compound	symmetry	case	method	remark	result	lab value
Pt3Ag	R-3m	-	r2SCAN meta-GGA	-	volume 16 Å^3/atom	Pt3Ag (Pm-3m): volume 14.83 Å³/atom (diffraction)
Ag3P11	Cm	-	r2SCAN meta-GGA	-	ΔEf -0.1 eV atom⁻¹	-
PbSnTe2	R-3m	-	r2SCAN+rVV10	-	band-gap shift per unit pressure -55.2 meV/GPa; theoretical bandgap volume deformation potential αV 2.53 eV; theoretical derivative of the smallest direct gap with respect to ln V 2.65 eV; B 45.8 GPa	-
Na3Ni2SnO6	P-1	-	r2SCAN+U	-	net magnetization 0.2 μB per atom	-
Hf2PtGa2	C2/m	(001) surface, 8.6 Å film	r2SCAN+SOC	doubtful: it includes the strain energy of another functional's geometry	surface energy σ 1.9 J m⁻²	-
Mg5Pd6Bi	Cmmm	-	r2SCAN meta-GGA	-	nearest-neighbour Mg–Pd distance 2.71 Å; nearest-neighbour Pd–Bi distance 2.84 Å	-
LaBi2O4Cl	P4/mmm	-	r2SCAN meta-GGA	-	Bi 6p electron count per atom (filled states) 1.4; VBM-referenced center of mass of the occupied Bi 6p partial DOS -3.13 eV; O 2p electron count per atom (filled states) 4.9; VBM-referenced center of mass of the occupied O 2p partial DOS -1.86 eV; Cl 3p electron count per atom (filled states) 5.6; VBM-referenced center of mass of the occupied Cl 3p partial DOS -1.62 eV	-
Ta2ON2	Cmc21	-	r2SCAN meta-GGA	-	volume 11 Å^3/atom	-
Bi12RuO20	I23	-	r2SCAN meta-GGA	-	theoretical direct band gap 1.13 eV; bandgap calculated with spin–orbit coupling (SOC) 0.86 eV	-
InTiF5	Immm	-	r2SCAN+U	-	energy above the convex hull 85 meV per atom; mass density 3.19 g/cm3	-
La4Co3RuO12	P-1	-	r2SCAN+U	-	me* at 4° from b 1.8 m_0; electron effective mass at 26° from [101] 9.8 m_0; electron effective mass at 7° from [10−1] 14 m_0	-
C13H12AgN3S2	P-1	-	r2SCAN+rVV10	-	mean Bader effective charge QB of Ag 0.52 e; mean Bader effective charge QB of C 0.18 e; mean Bader effective charge QB of N -1.33 e; mean Bader effective charge QB of H 0.09 e; mean Bader effective charge QB of S 0.05 e	-
InMo6S8 Chevrel phase	-	-	r2SCAN meta-GGA	-	theoretical energy band gap 0.0 eV	-
Tl2CdF4	I4/mmm	-	r2SCAN meta-GGA	-	ΔEf -2.1 eV atom⁻¹	-
NpCo2Ge2	I4/mmm	-	DFT (PBEsol)	-	average DOS within approximately ±0.2 eV of the Fermi level 1.908 states/eV per atom; spin polarization around the Fermi energy 71.40 %; maximum site-projected spin moment 3.374 Bohr magnetons	-
SrHfO3	Cmcm	electrons	r2SCAN+SOC	-	thermoelectric power at 600 K and a carrier density of 1e+18 cm⁻³ -558 μV/K; thermoelectric power at 600 K and a carrier density of 1e+19 cm⁻³ -362 μV/K; thermoelectric power at 600 K and a carrier density of 1e+20 cm⁻³ -185 μV/K; thermoelectric power at 600 K and a carrier density of 1e+21 cm⁻³ -81 μV/K	-
MgMn4S8	F-43m	-	r2SCAN meta-GGA	-	λ at the reflectance dip 610 nm; reflectance at the dip 30 %	-
CoAsO4	C2/m	at 2 GPa	r2SCAN+D3(BJ)	-	volume 10 Å^3/atom	-
CaSi23	Pm-3n	-	r2SCAN meta-GGA	-	NN Si–Si separation 2.34 Å; nearest-neighbour Ca–Si distance 3.24 Å	-
CdSn2As2	R-3m	-	HSE06 hybrid DFT	-	frequency of the lowest Γ-point optical mode (negative values denote imaginary frequencies) 60.62 cm^-1	-
half-Heusler VCoSn	F-43m	-	r2SCAN meta-GGA	-	Kurtz–Perry effective second-harmonic generation coefficient dKP 181 pm/V; largest second-harmonic generation d coefficient for all-parallel polarisations 248 pm/V; real part of the refractive index 5.247; Miller's ratio 0.010 pm/V	-
LiPbP3O9	P-1	-	r2SCAN+SOC	-	spin splitting ΔEVB 0.00 meV; valence-band spin-splitting coefficient α 0.00 eV Å; conduction-band spin splitting Δc 0.00 meV; conduction-band spin-splitting constant α 0.00 eV Å	-
A15 Mo3Ge	-	-	r2SCAN, from the Fermi surface	-	average plasma frequency 5.77 eV	-
Zr11VO24	Pmm2	-	r2SCAN+U	-	hole effective mass along a 12 m_0	-